Values from experiment

Measurements on GdPd2Pb (Fm-3m, Z = 4, powder X-ray diffraction) yield a unit cell volume of 315.8 Å³.
By experiment, one obtains for SiAg2O3 (P212121, 24 atoms per cell, diffraction) a unit cell volume of 320.5 Å³.
Measurements on C12H4N4S3 (Pna21, Z = 4, 173 K, diffraction) yield a unit cell volume of 1142 Å³.
Measurements on Al4SiC4 (hexagonal, P63mc, Z = 2, XRD) yield a unit cell volume of 202 Å³.
By experiment, one obtains for Pd16S7 (cubic, I-43m, 46 atoms per cell, X-ray diffraction) a unit cell volume of 712.1 Å³.
By experiment, one obtains for Y (hcp, P63/mmc, 2 atoms per cell, 298 K) a unit cell volume of 66.11 Å³.
By experiment, one obtains for ZnS (R3m, hexagonal axes, Z = 15, single crystal, single-crystal X-ray diffraction) a unit cell volume of 595.5 Å³.
Measurements on ZrO2 (cubic fluorite, Fm-3m, 12 atoms per cell, 2388 K, in reducing atmosphere) yield a unit cell volume of 144.2 Å³.
By experiment, one obtains for Nb3Sn (beta-tungsten type, Pm-3n, Z = 2, single crystal, cubic phase, above 43 K transformation, x-ray diffraction) a unit cell volume of 147.3 Å³.
Measurements on LaMgGa (P-62m, Z = 3, diffraction) yield a unit cell volume of 230 Å³.
Measurements on C8H10FNO4 (C2, Z = 4, 150 K, diffraction) yield a unit cell volume of 847 Å³.
Measurements on Ca2Y2Si4CO16 (Pnma, Z = 4, diffraction) yield a unit cell volume of 1244 Å³.
By experiment, one obtains for WC (P-6m2, Z = 1, diffraction) a unit cell volume of 20.75 Å³.
By experiment, one obtains for Cu2Hg2SF6 (cubic, Fd-3m, Z = 8, polycrystal, 298 K) a unit cell volume of 1230 Å³.
By experiment, one obtains for Rb2KVF6 (Fm-3m, 40 atoms per cell) a unit cell volume of 694.3 Å³.
Measurements on KLaCr2O8 (P21/c, Z = 4, diffraction) yield a unit cell volume of 720.3 Å³.